CaZn2As2 (space group P-3m1)
functional: DFT (LDA)
calculated smallest direct gap: 0.393 eV

SnS (space group Pnma), on the lattice of SnSe
functional: DFT-HSE06
calculated smallest direct gap: 2.012 eV
experiment: unstrained SnS (orthorhombic, Pnma): smallest direct gap = 1.3 eV (approximate)

tin zinc telluride (SnZnTe2), 2D sheet, 2L, θ = 180°, Te atop Te
functional: HSEsol
calculated smallest direct gap: 1.057 eV

2H-SZn, biaxially strained by +3% in the (0001) plane
functional: PBEsol+D3(BJ)
calculated smallest direct gap: 2.072 eV
experiment: unstrained SZn (2H, P63mc): band gap = 3.91 eV (2 K, gap at Gamma)

antifluorite Rb2S, biaxially strained by -0.8% in the (001) plane
functional: PBE0@PBE
calculated smallest direct gap: 4.227 eV

GeSSnTe (space group Cm, #8)
functional: DFT-r2SCAN
calculated smallest direct gap: 0.565 eV

ordered WSe1.5S0.5 (space group Cm, #8), 2D sheet, 1L
functional: HSE06@PBE
calculated smallest direct gap: 2.186 eV

cubic CdCl3Cs, at 1 GPa
functional: PBE0
calculated smallest direct gap: 4.199 eV
experiment: CdCl3Cs (P63/mmc) at ambient pressure: optical gap = 4.75 eV (optical absorption)